With r2SCAN+U shifted to the HSE06 gap, we obtain for NaCuCrCl6 (C2, no. 5) a refractive index n (λ → ∞) of 1.84, a high-frequency relative permittivity of 3.40, a RI at 589 nm of 1.90, a long-wavelength birefringence of 0.141, a Δn at 589 nm of 0.179 and a lowest photon energy with direct absorption coefficient α_dir ≥ 1 μm⁻¹ of 3.13 eV.
With rev-vdW-DF2, we obtain for SnTaS2Te2 (P3m1, no. 156) a ΔEf of -0.4 eV/atom.
With r2SCAN+DMFT at 600 K with a fixed double counting, we obtain for L10-ordered MnIr a minimum of the magnetic-ion character at the VBM and at the CBM (DMFT, 0 if gapless or if the gap is set by a wide band) of 0.00 % and a mean long-time local moment on manganese in dynamical mean-field theory of 2.34 μ_B.
Calculations on NaCaLaBr6 (P3, no. 143) with PET-MAD-S 1.6 (machine-learned potential) (remark: without LO-TO splitting) yield a highest phonon wavenumber at q = 0 (without LO–TO splitting) of 155 cm⁻¹.
Calculations on NaGaSn7 (P31, no. 144) with r2SCAN+rVV10 yield a net spin moment of 0.0 μB per atom.
With r2SCAN+rVV10 with HSE06 band edges, we obtain for Al replacing Mg in MgZnSe2 (R3m, no. 160) (in the growth that favours it most) a formation energy at the VBM for charge state +1 of -1.97 eV, a formation energy at the VBM for charge state 0 of 0.76 eV and a formation energy at the VBM for charge state -1 of 4.18 eV.
Calculations on Co2TiSn (P63/mmc, no. 194) with DFT (r2SCAN) yield a Re εr at 633 nm wavelength of 8.5 and an ε2 at 633 nm of 27.
Calculations on FeIn2O4 (I41/amd, no. 141) with r2SCAN+U and PBEsol+U yield a highest polar LO phonon frequency of 571 cm⁻¹.
Calculations on TiO2 (titanium dioxide) (I4/mmm, no. 139) with hybrid DFT (HSE06) yield a calculated energy band gap of 3.1 eV. Experiment gives TiO2 (anatase, I41/amd) a band gap of 3.2 eV.
With r2SCAN+U, we obtain for Mn7V5O16 (P21/c, no. 14) a mean atoms-in-molecules (AIM) charge on Mn of 1.63 e, a mean atoms-in-molecules (AIM) charge on V of 1.95 e and a mean atoms-in-molecules (AIM) charge on O of -1.32 e.
With DFT (r2SCAN), we obtain for Pd5Sn (Cmme, no. 67) a density of electronic states at εF of 0.48 per eV per atom.
Calculations on Cs2HgZnP2 (C2/m) with hybrid DFT (HSE06) yield an average volume per atom of 38 Å3/atom.
With DFT (r2SCAN), we obtain for Y2AsS (R-3m, no. 166) an ωp of 5.0 eV, a Fermi velocity vF (rms) of 0.85 ×10⁶ m/s, a spin-summed density of states at the Fermi energy of 0.30 per eV per atom, a λep of 0.31, a transport electron-phonon coupling constant of 0.39 and a phonon energy at 50% of the integrated transport EPC strength λtr of 18 meV.
Calculations on La6MnSb2 (P-62m, no. 189) with r2SCAN+rVV10 yield a Vzz(Mn) of 0.56 ×10²¹ V/m², a (Vxx − Vyy)/Vzz at the Mn site of 0.00, an absolute value of the nuclear quadrupole coupling constant of manganese of 4.50 MHz, a max. NQR freq. (Mn) of 1.35 MHz, a Vzz(Sb) of 1.67 ×10²¹ V/m² and a (Vxx − Vyy)/Vzz at the Sb site of 0.00.
With r2SCAN+rVV10, we obtain for Au2SiS3 (Cmc21, no. 36) an E above hull of 67 meV atom⁻¹, an E_coh per atom of 3.95 eV/atom, a crystal density of 6.43 g/cc and a formation energy per atom including spin-orbit coupling of -0.325 eV/atom.
Calculations on Cs2V2O5 (C2/m, no. 12) with r2SCAN+U yield a me* of 3.30 m_0.
Calculations on cubic cesium strontium chloride (Pm-3m, no. 221) with DFT (r2SCAN) yield a r2SCAN band gap without spin-orbit coupling of 5.83 eV.
With DFT (PBEsol), we obtain for Ni2AuZn (P4/mmm, no. 123) a ΔEf of -0.1 eV/atom.
With r2SCAN+rVV10, we obtain for K2Cu2HfTe4 (C2/m, no. 12) a shortest Cu–Te distance of 2.63 Å, a shortest Hf–Te distance of 2.90 Å and a shortest K–Te distance of 3.43 Å.
Calculations on Y8GeP3Te3 (R-3m, no. 166) with r2SCAN+rVV10 yield a Vzz(Ge) of 1.34 ×10²¹ V/m², a (Vxx − Vyy)/Vzz at the Ge site of 0.00, an absolute value of the nuclear quadrupole coupling constant of germanium of 6.33 MHz, a max. NQR freq. (Ge) of 1.05 MHz, a Vzz(P) of 0.69 ×10²¹ V/m² and a (Vxx − Vyy)/Vzz at the P site of 0.55.
With r2SCAN+rVV10, we obtain for CsDyZnSe3 (Cmcm, no. 63) an elastic stiffness constant C44 of 10.4 GPa, an elastic stiffness constant C55 of 25.2 GPa and an elastic stiffness constant C66 of 17.9 GPa.
With DFT (r2SCAN), we obtain for FeInSn (Fddd, no. 70) an average volume per atom of 20 Å3/atom.
Calculations on ML HfSe2/Y (0001) with r2SCAN+rVV10 with HSE06 band edges (remark: the sheet didn't stay whole; this method failed a lab check: a barrier's change between two contacts, against spectra) yield a φBn of 0.153 eV and a φBp of 0.983 eV.
Calculations on U2Ni3Al (P63/mmc) (+2.4% uniaxial strain along [11-20], other dimensions held) with DFT (r2SCAN) yield a net spin moment of 0.6 μB per atom.
Calculations on Rh4Sn3Bi (Pm, no. 6) with DFT (r2SCAN) yield a colour parameter L* of 78, an a* value of 0.00, a b* (CIELAB color) of 6 and a C* (CIELAB color) of 6.
Calculations on Mn2Pd3 (Cmmm, no. 65) with DFT (r2SCAN) yield a net spin moment of 0.0 μB per atom.
With DFT (PBEsol), we obtain for Pd5SbGe (P4/mmm) a softest optical mode frequency at q = 0 (negative if unstable) of 87.61 cm⁻¹.
Calculations on In2GaAl2N5 (I-4m2, no. 119) with DFT (r2SCAN) yield a B0 of 177 GPa.
Calculations on TaNbNiPd (P4mm, no. 99) with DFT (r2SCAN) yield a B0 of 212 GPa.
Calculations on K4Tl3Pd6Se12I (R3) with hybrid DFT (HSE06) yield a calculated energy band gap of 1.0 eV.
With PBEsol+D3(BJ), we obtain for C6H3Cl3 (C2/c, no. 15) (-1.6% biaxial strain in the (001) plane) a calculated minimum vertical band gap of 3.718 eV.
Calculations on TlRaIO6 (P312, no. 149) with r2SCAN shifted to the HSE06 gap yield a refractive index n (λ → ∞) of 1.87, a high-frequency relative permittivity of 3.49, a RI at 589 nm of 1.91, a long-wavelength birefringence of 0.068, a Δn at 589 nm of 0.076 and an Abbe number of 27.